r2SCAN meta-GGA gives Y2CuAs [Amm2] a log moment slope with log volume of 0.08 and a hydrostatic bulk modulus of 83.9 GPa.
r2SCAN meta-GGA predicts that monoclinic Ba8Mg2Ag [C2/m] has a log moment slope with log volume of 0.71 and a hydrostatic bulk modulus of 11.8 GPa.
r2SCAN meta-GGA gives C15 TiFe2 [Fd-3m] a log moment slope with log volume of 1.19 and a hydrostatic bulk modulus of 145 GPa. When TiFe2 (P63/mmc) is measured, the bulk modulus is 193 GPa (powder, energy-dispersive XRD in diamond anvil cell).
r2SCAN meta-GGA gives tetragonal Zr5VAu2 [P-4m2] a log moment slope with log volume of 1.50 and a hydrostatic bulk modulus of 125 GPa.
r2SCAN meta-GGA gives orthorhombic Al2CrS4 [Imma] a log moment slope with log volume of 0.27 and a hydrostatic bulk modulus of 90.5 GPa.
r2SCAN meta-GGA gives tetragonal ScNi2Rh [P4/mmm] a log moment slope with log volume of 1.94 and a hydrostatic bulk modulus of 168 GPa.
r2SCAN meta-GGA gives tetragonal MnIrPdAl [I-4m2] a log moment slope with log volume of 0.44 and a hydrostatic bulk modulus of 195 GPa.